## orthorhombic ordered GeSe0.5S0.5 (010) surface (Pmc21, #26), Ge-terminated, with S beneath, from the bulk band edges
r²SCAN+rVV10 results
surface ionization potential: 4.86 eV
experiment: GeSe0.5S0.5 (alloy, Pnma): surface ionisation energy = 5.6 eV (XPS)

## rhombohedral BaC2CeFO6 (0001) surface (R-3m, #166), terminated by a half-occupied layer of Ba, with F beneath, from the bulk band edges
r²SCAN+U results
surface ionization potential: 2.35 eV

## O2Ti-II (110) surface, O-terminated, with Ti beneath, from the bulk band edges
DFT-r2SCAN results
surface ionization potential: 7.33 eV
experiment: O2Ti (P42/mnm): surface ionisation energy = 8.2 eV ((110) face)

## trigonal Sr3ZnNb2O9 (strontium zinc niobium oxide) (P-3m1, #164), (01-11) slab, terminated by Sr2O2 (out of Sr3O3), with ZnNb2O6 beneath, from the bulk band edges
DFT-r2SCAN results
surface ionization potential: 4.22 eV

## K4AgCl5 (I4), (110) surface, 13.5 Å film
DFT-PBEsol results
surface ionization potential: 4.73 eV

## stannite Cu2SiTe4Zn (001) surface (I-42m, #121), terminated by a half-occupied layer of Cu, with 2 Te beneath, from the bulk band edges
r²SCAN+rVV10 results
surface ionization potential: 4.46 eV

## orthorhombic ordered Sn0.25Ge0.75O2 (001) surface (Immm, #71), terminated by 2 O, with SnGe3O4 beneath, from the bulk band edges
DFT-r2SCAN results
surface ionization potential: 7.96 eV

## SrMnF6 (R-3m), (01-12) surface, ending in F over 2 F, from the bulk band edges
DFT-HSE06 results
surface ionization potential: 10.54 eV

## hexagonal Ba3C3IrN3 (10-10) surface (P63/m, #176), N-terminated, with Ba beneath, from the bulk band edges
DFT-r2SCAN results
surface ionization potential: 2.01 eV

## tetragonal PuSbTe (100) surface (P4/nmm, #129), film 4.3 angstroms in thickness
DFT-r2SCAN results
surface ionization potential: 5.09 eV

## tetragonal Ba2OTe (100) surface (P4/nmm, #129), Ba2OTe-terminated, with Ba2OTe beneath, from the bulk band edges
DFT-HSE06 results
surface ionization potential: 4.22 eV

## Sr2TaMoO6 (I4/m), (001) surface, ending in TaMoO4 over Sr2O2, from the bulk band edges
r²SCAN+U results
surface ionization potential: 3.92 eV

## rock-salt PbPo (111) surface, terminated by a half-occupied layer of Pb, with Po beneath, from the bulk band edges
r²SCAN+rVV10 results
surface ionization potential: 4.26 eV

## monoclinic I2O8U (010) surface (P21/c, #14), O-terminated, with I beneath, from the bulk band edges
DFT-r2SCAN results
surface ionization potential: 8.04 eV

## monoclinic TaVO4 (tantalum vanadium oxide) (P21/c, #14), (10-1) slab, terminated by 2 O, with TaV beneath, from the bulk band edges
DFT-HSE06 results
surface ionization potential: 7.41 eV

## orthorhombic LiSr4BiTe3 (lithium strontium bismuth telluride) (Pnma, #62), (102) slab
r²SCAN+rVV10 results
surface ionization potential: 3.87 eV

## Ga2AlBAs4 (R3m), (11-20) surface, 3.9 Å film
sX-LDA results
surface ionization potential: 5.93 eV

## tetragonal GeO4Zr (001) surface (I41/a, #88), terminated by 2 O, with ZrGe beneath, from the bulk band edges
DFT-HSE06 results
surface ionization potential: 8.75 eV

## monoclinic H2INa (P21/m, #11), freestanding sheet, layer count 3
rev-vdW-DF2 results
surface ionization potential: 5.99 eV

## tetragonal GeHf3O8 (112) surface (I-42m, #121), terminated by 2 O, with O beneath, from the bulk band edges
DFT-r2SCAN results
surface ionization potential: 7.84 eV

## triclinic RbMnO2 (rubidium manganese oxide) (P-1, #2), (100) slab, Rb-terminated, with Rb and Rb beneath, from the bulk band edges
r²SCAN+U results
surface ionization potential: 2.34 eV

## rhombohedral ordered In0.4Al0.6P0.8Sb0.2 (11-20) surface (R3m, #160), film 4.1 angstroms in thickness
TASK results
surface ionization potential: 5.89 eV

## SrRh2F11 (I4/mcm), (110) surface, ending in 4 F over Rh2F4, from the bulk band edges
DFT-r2SCAN results
surface ionization potential: 8.95 eV

## tetragonal AgO3Ta (100) surface, O-terminated, with AgTaO beneath, from the bulk band edges
DFT-HSE06 results
surface ionization potential: 7.19 eV